Calculated properties

Compound & Space group & Case & Theory & Remark & Result & experimental value \\
\hline
Rh6 Sc1 W1 & P4/mmm & - & r2SCAN & - & scandium 3d density of states at the Fermi energy per eV per scandium atom 0.24; tungsten 5d density of states at the Fermi energy per eV per tungsten atom 0.38; rhodium 4d density of states at the Fermi energy per eV per rhodium atom 0.53 & - \\
C$_{10}$H$_{22}$O$_{2}$Sn & P-1 & - & r2SCAN+rVV10 & - & second-order elastic constant C$_{45}$ 1.4 GPa; second-order elastic constant C$_{46}$ -1.6 GPa; second-order elastic constant C$_{56}$ 1.5 GPa & - \\
As1 Cl6 Cs1 & F-43m & - & SCAN & doubtful & orientationally averaged effective hole mass (harmonic average) 2.370 mₑ & - \\
C11H20N2O3 & P1 & - & r2SCAN+rVV10 & - & nearest-neighbour H–N distance 1.06 angstrom; nearest-neighbour C–H distance 1.09 angstrom; nearest-neighbour C–O distance 1.22 angstrom; nearest-neighbour C–N distance 1.35 angstrom & - \\
B2 Ni4 Pd1 Pt1 & Amm2 & (001) plane strained biaxially by -0.8% & r2SCAN+rVV10 & - & volume 10.2 A^3/atom & - \\
C2 Na2 O6 Zn1 & R-3 & - & r2SCAN & - & E$_{hull}$ 2 meV atom⁻¹; cohesive energy (E$_{coh}$) 5.00 eV/atom; density 3.37 g/cm3 & - \\
stannite Cu$_{2}$ZnGeSe$_{4}$ & - & - & r2SCAN0 & - & calculated minimum direct energy gap 1.81 eV & Cu2ZnGeSe4 (I-4): band gap 1.38 eV (powder, diffuse reflectance) \\
N2 Si1(201) surface & Pa-3 & terminated by N over N and 2 Si, from the bulk band edges & r2SCAN & - & E$_{vac}$ − E$_{VBM}$ 6.92 eV & - \\
RhCu6Zn & P-6m2 & - & r2SCAN & - & reflectance at a wavelength of 450 nm 61 %; reflectance at a wavelength of 550 nm 67 %; reflectance at a wavelength of 633 nm 69 %; reflectance at a wavelength of 650 nm 70 % & - \\
LaFeCoC2 & I-4m2 & - & r2SCAN & - & TCR at 300 K 0.44 % per K; electrical resistivity at 77 K 2.0 μΩ·cm; electrical resistivity ρ at 300 K of a 8 nm wire oriented along the most favourable of the three axes 26 μΩ·cm; current-weighted average electron MFP ⟨ℓ⟩ at 300 K 8.7 nm; Drude momentum relaxation time at 300 K 18 fs; electronic heat conductivity λ$_{e}$ at 300 K by the Wiedemann–Franz–Lorenz law 40 W m⁻¹ K⁻¹ & - \\
La2Ag7Al3 & P2/m & - & r2SCAN & - & electron occupation of the 3p subshell per aluminum atom 2.6; centroid of the occupied Al 3p PDOS (E$_{F}$ = 0) -2.84 eV & - \\
ordered PdHg$_{0.75}$Cd$_{0.25}$(101) surface & I4/mmm & - & r2SCAN & - & surface energy 1.04 J m⁻² & - \\
Cs1 S4 Y1 & P4/nbm & - & an optimally tuned hybrid with spin-orbit coupling & - & calculated energy gap 2.57 eV & - \\
Be1 S2 Zn1 & I-42d & - & PBEsol & without LO-TO splitting & highest-frequency Γ mode without LO–TO splitting 572 1/cm & - \\
Ga1 Mg2 Ni3 & R-3m & - & r2SCAN & - & total e–ph coupling constant 0.15; share of the total EPC constant due to the three lowest-frequency phonon branches 21 %; T$_{c}$ 0.00 K; anisotropic superconducting transition temperature 0.00 K; phonon-enhanced Sommerfeld coefficient 5.9 mJ/(K² mol of formula units); spin-summed density of states at the Fermi energy 0.36 per eV per atom & - \\
β-InSe & - & substitutional antimony impurity at the selenium site (Sb$_{Se}$) & r2SCAN+rVV10 with HSE06 band edges & - & photoluminescence linewidth at 300 K for recombination of a conduction-band electron with the defect in charge state 0 0.26 eV & - \\
Ag3 Mg2 Zr1 & P4/mmm & - & r2SCAN & - & magnitude of C$_{Q}$(Zr) 7.73 MHz; highest Zr NQR frequency 2.32 MHz & - \\
Fm-3m Au(100) on I4/mcm Ba3TiS5(001) & - & - & r2SCAN+rVV10 with HSE06 band edges & this method failed a lab check: a barrier's change between two metals on one substrate & φ$_{Bn}$ 1.11 eV; φ$_{Bp}$ 1.10 eV & - \\
Ca1 Ge2 Mn1 O6 & C2/c & 600 K & r2SCAN+U & - & phonon frequency at which cumulative κ$_{lat}$ reaches 50% of the total 69 1/cm; phonon frequency at which cumulative κ$_{lat}$ reaches 90% of the total 246 1/cm & - \\
Ca2PtSnO6 & P21/c & Sn vacancy, in the growth that favours it most & r2SCAN with HSE06 band edges & - & formation energy with the Fermi level at midgap 3.53 eV & - \\
In–Ga–Zn–O glass (14.3 at.% In, 14.3 at.% Ga, 14.3 at.% Zn and 57.1 at.% O) & - & substitutional lead impurity at the indium site (Pb$_{In}$), site-averaged, E$_{F}$ at VBM, μ from fcc Pb and tetragonal In & r2SCAN & the same calculation in HSE06 failed its lab check; a learned potential made the glass & defect formation energy E$_{f}$ in the +1 charge state 1.10 eV; defect formation energy E$_{f}$ in the 0 charge state 2.25 eV; defect formation energy E$_{f}$ in the -1 charge state 3.21 eV & - \\
C3 Si3 Ti4 W2 & C2/c & - & r2SCAN & - & Drude plasma energy ħΩ_p 3.36 eV; Fermi velocity v$_{F}$ (rms) 3.42 ×10⁵ m/s; electrical resistivity times electron MFP 16.4 ×10⁻¹⁶ Ω m²; smallest principal plasma frequency 2.49 eV; ħω_p (max) 3.77 eV; electrical resistivity times electron mean free path (ρ·λ) for transport along the best axis 13.5 ×10⁻¹⁶ Ω m² & - \\
C4 K2 N4 Pt1 & Pccn & - & HSE06 & - & calculated minimum direct energy gap 3.77 eV; bandgap calculated with spin–orbit coupling (SOC) 3.56 eV; density 2.70 g/cm3; signed distance to the hull of all other phases (positive above) -9 meV atom⁻¹ & - \\
CrNi6In & P4/mmm & - & r2SCAN & - & density 9.17 g/cm3; signed distance to the hull of all other phases (positive above) 48 meV atom⁻¹; cohesive energy (E$_{coh}$) 4.23 eV/atom; total density of states (TDOS) at E$_{F}$ 0.99 per eV per atom & - \\
Ag1 Lu1 O1 Te1 & P4/nmm & - & r2SCAN & - & effective hole mass parallel to the ab plane 0.34 mₑ; c-axis hole mass m$_{h}$,c 3.2 mₑ & - \\
Ir7 Y3 Zn2 & R-3m & - & r2SCAN & - & Bader partial charge averaged over Y sites 1.79 e; Bader partial charge averaged over Ir sites -0.85 e; Bader partial charge averaged over Zn sites 0.29 e & - \\
Cr2 Cs4 S5 & P-1 & - & r2SCAN+rVV10 & - & E$_{hull}$ 5 meV atom⁻¹; cohesive energy (E$_{coh}$) 3.60 eV/atom; density 3.79 g/cm3 & - \\
In1 Ni2 Ti1 & Fm-3m & - & r2SCAN & - & ħω_p (intraband, unscreened) 3.94 eV; energy of the lowest plasmon mode 14.03 eV; opaque-surface solar absorptance α$_{sol}$ 47 %; daylight transmission at 10 nm thickness 25 %; average interband contribution to Im(ε) in the 800–2500 nm range 26 & - \\
Au3 Ga4 Sr2 Zn1 & P-4m2 & - & r2SCAN & - & modulus of elasticity in shear 25.4 GPa; elastic modulus (E) 68.4 GPa; Poisson ratio 0.35; density 8.76 g/cm3; hydrostatic bulk modulus 74.4 GPa; elastic anisotropy index Aᵁ 0.37 & - \\
Ca3In2O6 & I4/mmm & - & PBEsol & - & E$_{onset}$ (α = 10 μm⁻¹) 3.753 eV; 589 nm reflectivity 16.63 %; RI at 589 nm 2.352; optical extinction coefficient at a wavelength of 589 nm 0.221; RI at 193 nm 2.205; optical extinction coefficient at a wavelength of 193 nm 1.339 & - \\
Zr8Ni3Au & C222 & - & r2SCAN & - & reflectance at a wavelength of 450 nm 54 %; reflectance at a wavelength of 550 nm 60 %; reflectance at a wavelength of 633 nm 64 %; reflectance at a wavelength of 650 nm 65 % & - \\
Cr1 Ni1 Sb2 & P6$_{3}$/mmc & - & SCAN & not the ground state & net magnetic moment μ 0.97 Bohr magnetons per atom & - \\